{"formula": "columbite CaNb2O6", "case": "(110) facet, O termination above O and Nb", "xc": "r2SCAN", "occupied surface-state energy referenced to the valence band top [eV]": 0.40, "average surface stress (f_xx + f_yy)/2 (positive in tension) [N/m]": -0.3}
{"formula": "La2SiO5", "sg": "C2/c, monoclinic", "xc": "r2SCAN", "gravimetric heat capacity (T = 300 K) [J/(g K)]": 0.392}
{"formula": "Zr2IrAl3", "sg": "P63/mmc, hexagonal", "xc": "r2SCAN+DMFT at 600 K with a fixed double counting, paramagnetic", "E_g (DMFT, paramagnetic) [eV]": 0.0, "correlation-induced mass enhancement calculated with DMFT": 1.01, "γ per formula unit (DMFT) [mJ/(mol K²)]": 17.5, "equal-time local moment from DMFT [Bohr magnetons]": 1.264, "local magnetic moment at long times in dynamical mean-field theory [Bohr magnetons]": 0.06}
{"formula": "Li3Pd4Sc3Te14", "sg": "P3m1, trigonal", "xc": "r2SCAN+rVV10", "formation energy per atom [eV atom⁻¹]": -0.82}
{"formula": "LaMgMnSnO6", "sg": "Pc", "xc": "r2SCAN+U", "K_0 [GPa]": 145}
{"formula": "litharge (PbO)", "case": "native Pb interstitial (Pb_i)", "xc": "r2SCAN+rVV10 with HSE06 band edges", "remark": "further charges may be stable", "(0/2+) defect level above the top of the valence band [eV]": 1.34, "(0/2+) defect level below the bottom of the conduction band [eV]": 0.55, "(1-/0) defect level above the top of the valence band [eV]": 1.73, "(1-/0) defect level below the bottom of the conduction band [eV]": 0.16, "(2-/1-) defect level above the top of the valence band [eV]": 1.88, "(2-/1-) defect level below the bottom of the conduction band [eV]": 0.01}
{"formula": "silica(001) [I-42d]/gadolinium vanadate (110) interface", "xc": "r2SCAN+rVV10", "work of separation per unit area [J/m2]": 2.04, "minimum interfacial distance [Å]": 1.60, "interface dipole (ID) [eV]": 3.05}
{"formula": "(NO)(PF6)", "sg": "Pc, monoclinic", "xc": "r2SCAN+rVV10", "volumetric mass density [g/cm^3]": 2.81, "energy relative to competing phases [meV per atom]": -42, "cohesive energy of the solid [eV atom⁻¹]": 3.97}
{"formula": "Sb2Te(0001)/niobium pentoxide (100) interface", "xc": "r2SCAN+rVV10", "remark": "this method failed a lab check: work of separation", "work of separation per unit area [J/m2]": 0.33}
{"formula": "MnVFeSi", "sg": "I-4m2, tetragonal", "case": "3 + 3 superlattice", "xc": "SevenNet-0 (machine-learned potential)", "K_0 [GPa]": 184}
{"formula": "Pt5Ga3", "sg": "Pbam, orthorhombic", "xc": "r2SCAN", "spectral width of the indefinite-permittivity range [eV]": 0.00, "avg. Im ε_inter for λ from 800 to 2500 nm": 33}
{"formula": "Y3Mg2AgAu2In", "sg": "Amm2, orthorhombic", "xc": "r2SCAN", "electron occupation of the 5s subshell per indium atom": 1.3, "centre of gravity of the occupied In 5s states with respect to the Fermi energy [eV]": -5.80, "electron occupation of the 5p subshell per indium atom": 2.8, "centre of gravity of the occupied In 5p states with respect to the Fermi energy [eV]": -2.30}
{"formula": "In2SnGeS4", "sg": "P2/m, monoclinic", "xc": "HSE06", "lowest zone-center optical phonon frequency (negative if imaginary) [cm⁻¹]": -43.69}
{"formula": "LaAcBiN", "sg": "P4/nmm, tetragonal", "xc": "r2SCAN+rVV10", "electron occupation of the 5f subshell per actinium atom": 0.4, "actinium 5f band centre (filled states only, valence band top at zero) [eV]": -2.24, "electron occupation of the 6s subshell per bismuth atom": 1.6, "bismuth 6s band centre (filled states only, valence band top at zero) [eV]": -10.00, "electron occupation of the 6p subshell per bismuth atom": 3.7, "bismuth 6p band centre (filled states only, valence band top at zero) [eV]": -1.47}
{"formula": "NdPdZn", "sg": "P-62m, hexagonal", "xc": "r2SCAN", "formation energy per atom [eV atom⁻¹]": -0.71}
{"formula": "Ti3GaCN", "sg": "P-3m1, trigonal", "case": "Ga-site Ge (GeGa), 1 in 8", "xc": "HISS", "electronic density of states near the Fermi level (within about 0.4 eV) [states/eV per atom]": 0.300}
{"formula": "Cu2ZrS3", "sg": "C2/m", "xc": "r2SCAN+SOC", "remark": "The undoped crystal's own electrons and holes change the coefficient by 10 μV/K or more up to 10¹⁸ per cm³ at 600 K and up to 10¹⁹ at 900 K, and the second set's often at heavier doping and lower temperature too. Those values, of which some even have their sign reversed, hang on the gap, and on giving electrons and holes the same relaxation time. r2SCAN usually makes a gap too narrow", "intrinsic S at 600 K [μV/K]": -257, "intrinsic S at 900 K [μV/K]": -190}
{"formula": "CaAgSn", "sg": "P-6m2, hexagonal", "xc": "r2SCAN", "shear modulus μ [GPa]": 32.8, "E [GPa]": 81.6, "Poisson's ratio": 0.24, "volumetric mass density [g/cm^3]": 6.01, "bulk modulus −V(∂P/∂V) [GPa]": 48.6, "universal anisotropy index (5G_V/G_R + K_V/K_R − 6)": 0.66}
{"formula": "Er2Al3Si2", "sg": "C2/m", "xc": "r2SCAN", "electron occupation of the 5d subshell per erbium atom": 2.5, "centre of gravity of the occupied Er 5d states with respect to the Fermi energy [eV]": -2.58, "electron occupation of the 3p subshell per aluminum atom": 2.0, "centre of gravity of the occupied Al 3p states with respect to the Fermi energy [eV]": -3.80, "electron occupation of the 3p subshell per silicon atom": 2.9, "centre of gravity of the occupied Si 3p states with respect to the Fermi energy [eV]": -3.68}
{"formula": "MgGa2S4", "sg": "R-3m, rhombohedral", "xc": "r2SCAN+rVV10", "K_0 [GPa]": 43}
{"formula": "NbRu3", "case": "film, in (0001) orientation,, about 9 Å thick", "xc": "rev-vdW-DF2", "electronic density of states near the Fermi level (within about 0.2 eV) [states/eV per atom]": 0.984}
{"formula": "SrMg5Bi4", "sg": "P-3m1, trigonal", "xc": "HSE06+SOC", "n_i at 300 K [cm^-3]": 6.9e+18, "n_i at 600 K [cm^-3]": 2.7e+19, "n_i at 900 K [cm^-3]": 5.5e+19}
{"formula": "MnRh3", "sg": "Pmmn, orthorhombic", "xc": "r2SCAN", "electron occupation of the 3d subshell per manganese atom": 5.5, "centre of gravity of the occupied Mn 3d states with respect to the Fermi energy [eV]": -2.87, "electron occupation of the 4d subshell per rhodium atom": 8.3, "centre of gravity of the occupied Rh 4d states with respect to the Fermi energy [eV]": -2.92}
{"formula": "amorphous Co79B16Si5", "xc": "r2SCAN", "remark": "a learned potential made the glass", "harmonic heat capacity at 500 K [J/(g K)]": 0.476, "harmonic heat capacity at 600 K [J/(g K)]": 0.484}
{"formula": "LaIrSbO6", "sg": "P312, trigonal", "case": "-4.5% biaxial strain in the (0001) plane", "xc": "LDA (VWN)", "computed band gap [eV]": 0.00}
{"formula": "PdSeO3", "sg": "P21/m, monoclinic", "case": "O-site Cl (ClO), site 4f at 0.3 0.54 0.29, in equilibrium with the phases into which the crystal would decompose", "xc": "r2SCAN+rVV10 with HSE06 band edges", "remark": "further charges may be stable", "defect formation energy at mid-gap [eV]": 2.00}
{"formula": "barium hydride chloride (001)/copper gallium telluride (110) interface", "xc": "r2SCAN+rVV10", "work of separation per unit area [J/m2]": 0.17, "minimum interfacial distance [Å]": 3.47, "interface dipole (ID) [eV]": 0.08}
{"formula": "LaNbO4", "sg": "I41/a, tetragonal", "case": "O-site N (NO)", "xc": "r2SCAN with HSE06 band edges", "remark": "further charges may be stable", "emission bandwidth at 300 K for electron capture by a center of charge 0 [eV]": 0.66}
{"formula": "3R-WS2", "sg": "R3m, rhombohedral", "case": "-1.6% uniaxial strain along [1-100]", "xc": "r2SCAN+D3(BJ)", "lowest zone-center optical phonon frequency (negative if imaginary) [cm⁻¹]": 300.3}
{"formula": "T2-V5SiB2", "xc": "r2SCAN", "superconducting transition temperature for μ* = 0.10 [K]": 0.00, "superconducting transition temperature for μ* = 0.16 [K]": 0.00}
{"formula": "C4H5N3O2", "sg": "P1, triclinic", "xc": "rVV10", "V/N [Å3/atom]": 9.3, "measured": "volume = 9.69 Å³/atom (105 K, diffraction)"}
{"formula": "Ni3MnTe8", "sg": "C2/m, monoclinic", "xc": "r2SCAN+rVV10", "mean Ni Bader volume [Å³]": 12.6, "mean Mn Bader volume [Å³]": 12.2, "mean Te Bader volume [Å³]": 29.1}